Simulation summary

crystal	space group	system	functional	remark	result	experimental value
In6Pd4Sr	I-42m	-	r2SCAN	-	plasma frequency 3.50 eV; rms Fermi velocity 4.43 ×10⁵ m/s; resistivity times mean free path 19.0 ×10⁻¹⁶ Ω m²; lowest plasma frequency 3.37 eV; highest plasma frequency 3.57 eV; resistivity times mean free path along best axis 18.4 ×10⁻¹⁶ Ω m²	-
CrITe2	C2/m	sheet, 1-layer slab	r²SCAN+rVV10	doubtful: it includes the strain energy of another functional's geometry	formation energy -0.40 eV/atom	-
Fe2Ge2Yb	I4/mmm	-	r2SCAN	-	wavelength (dip in reflectance) 440 nm; reflectance (dip in reflectance) 37 %	-
CoPt2Pd5	I4/mmm	spins ferromagnetic	BEEF-vdW	-	calculated band gap 0.00 eV	-
CoFeInO4	R3m	-	r²SCAN+U	-	volume 11.9 Å³/atom	-
O4SbY	I4_1/amd	-	r²SCAN+D3(BJ)-ATM	-	formation energy -2.48 eV/atom	-
Ba5Sn4	C2/m	-	r2SCAN	-	colour CIELAB (L*) 72; colour CIELAB (a*) -1; colour CIELAB (b*) -1; colour CIELAB (C*) 1	-
BaCu3O4	Cmmm	-	HSE06	-	calculated band gap 2.69 eV	-
Ba3CaS3Te2	P6_3/m	-	r²SCAN+rVV10	-	density 4.79 g/cm³; energy above competing phases 63 meV/atom; cohesive energy 4.62 eV/atom	-
CNiO4	P2_1	-	r²SCAN+U	-	electron effective mass 8.60 m_e	-
M'-yttrium tantalate	P2/c	-	r2SCAN	-	specific heat at 300 K 0.344 J/(g K)	-
aluminum antimonide	-	Al-on-Sb antisite defect (Al(Sb))	r²SCAN+rVV10 with HSE06 band edges	further charges may be stable	zero phonon line (hole capture at charge -2) 0.98 eV; relaxation energy (hole capture at charge -2) 0.18 eV; mean phonon energy (hole capture at charge -2) 32 meV; lower bound on the Huang Rhys factor (hole capture at charge -2) 5.6; classical barrier to nonradiative capture (hole capture at charge -2) 0.89 eV; emission peak if radiative (hole capture at charge -2) 0.80 eV	-
Al2As2Cs2S	C2/m	-	PET-OMAD-S (machine-learned potential)	-	lowest optical phonon at the zone centre (negative if imaginary) 33.61 cm⁻¹	-
Ga4Ir5Ni	P4/mmm	-	r2SCAN	-	interband ε2 (3 eV) 16; interband ε2 (5 eV) 7.7	-
AgO12Pu3Rb4	Im-3m	-	r²SCAN shifted to the HSE06 gap	-	refractive index at long wavelengths 2.21; electronic permittivity 4.89; refractive index at 589 nm 2.42; onset of direct absorption at 1 per μm 2.36 eV; calculated onset above band gap 0.23 eV; onset of direct absorption at 10 per μm 2.42 eV	-
TaPd	P4/nmm	(100) surface, 9.8 Å film	r²SCAN+SOC	-	calculated band gap 0.00 eV	-
BaGaO7YZn3	P6_3mc	-	r²SCAN shifted to the HSE06 gap	-	refractive index at long wavelengths 1.87; electronic permittivity 3.49; refractive index at 589 nm 1.90; birefringence at long wavelengths 0.004; birefringence at 589 nm 0.004; Abbe number 34	-
MoO6TeZn	P2_12_12	neutral vacant Mo site (Va(Mo)), Mo-rich limit	r²SCAN+rVV10	-	change of net moment 0.0 μB	-
ZrTiNi2Ge4	P4mm	-	BEEF-vdW	-	formation energy -0.47 eV/atom	-
Ga4HgSb4Te	R3m	temperature: 600 K	r²SCAN+rVV10	-	frequency below which heat is carried (50%) 58 cm-1; frequency below which heat is carried (90%) 91 cm-1	-
Cu0.1Ag0.9GaTe2	I-42d	random alloy	HSE06	-	calculated band gap with spin-orbit coupling 1.06 eV; calculated gap bowing 0.24 eV	-
CaCuSb	P63/mmc	-	r2SCAN	-	bulk modulus 58 GPa	-
V2MoTiN4	P-6m2	-	MACE-MPA-0 (machine-learned potential)	without LO-TO splitting	highest zone-center phonon 580 cm-1	-
BGGS	P1	-	HSE06	-	calculated band gap 3.77 eV	BaGa2GeS6 (alloy, R3): band gap 3.23 eV